Simulation summary

When tetragonal MnPt₆In (P4/mmm, tetragonal) is calculated with DFT-r2SCAN, the absolute value of the spin moment μ_S at the Mn site (SOC included) is 4.06 Bohr magnetons and the total spin magnetic moment with spin-orbit coupling is 4.53 μB per formula unit.

When the point defect Hᵢ in tetragonal Cu₂AlBSe₄ (I4̄, tetragonal) is calculated with r2SCAN with HSE06 band edges, the (+/-) thermodynamic transition level above the valence band edge is 0.62 eV and the (+/-) thermodynamic transition level below the conduction band edge is 2.02 eV.

We ran r2SCAN with spin–orbit coupling on tetragonal BeCdSn₂P₄ (I4̄, tetragonal) and found that its σ/τ at zero doping and T = 600 K is 8.6e-05 ×10¹⁸ per Ω m s and its σ/τ at zero doping and T = 900 K is 0.0073 ×10¹⁸ per Ω m s.

When Fr2AgAmI6 (Fm-3m) is calculated with r2SCAN+rVV10, the calculated E_g (with SOC) is 0.00 eV.

When orthorhombic IrSbTe (Pmn2₁, orthorhombic) is calculated with DFT-HSE06 (remark: doubtful: it includes the strain energy of another functional's geometry), the E_form is -0.6 eV per atom.

When trigonal Au₂Ir₂Te₅ (P3̄m1, trigonal) (spin-restricted) is calculated with r2SCAN+rVV10, the volumetric mass density is 11.21 g/cm3, the cohesive energy E_c is 4.02 eV per atom and the total DOS at the Fermi energy is 0.486 per eV per atom.

When hexagonal Eu₇Au₃ (P6₃mc, hexagonal) is calculated with DFT-r2SCAN, the V/N is 33 Å³ per atom.

We ran the Hubbard-I limit (on PBEsol, with multiplets scaled to measurement) on orthorhombic LiTb₂Ir₂ (Immm, orthorhombic) and found that its f-ion oxidation state (Hubbard-I) is 3 and its Hubbard-I charge-transfer energy Δ_CT (filled bands → f shell) is 3.8 eV.

When monoclinic C₁₂H₁₄Cl₂I₄N₂Pb (P2₁/c, monoclinic) is calculated with r2SCAN+rVV10, the valence-band density-of-states effective mass is 1.2 mₑ, the effective density of states in the valence band at 300 K is 3.2e+19 cm^-3 and the E(VB) − E(VB−1) is 0.31 eV.

When tetragonal K₅HBr₄ (I4/mmm, tetragonal) is calculated with r2SCAN+rVV10, the electron effective mass in the ab plane is 0.42 mₑ and the m_e* along c is 0.54 mₑ.

When orthorhombic Zr₄AlN₂ (Cmcm, orthorhombic) is calculated with DFT-r2SCAN, the plasma frequency ω_p is 3.19 eV, the rms electron group velocity at E_F is 4.11 ×10⁵ m/s, the figure of merit ρ_0λ is 20.9 ×10⁻¹⁶ Ω m², the minimum plasma frequency is 2.04 eV, the maximum plasma frequency is 4.58 eV and the resistivity scaling figure of merit ρλ for the best axis is 10.6 ×10⁻¹⁶ Ω m².

When monoclinic TaO₂F (Cc, monoclinic) is calculated with DFT-r2SCAN, the static ε_r is 44. Experimentally, TaO2F (alloy, Pm-3m) has a static permittivity of 60 (film, impedance analyser).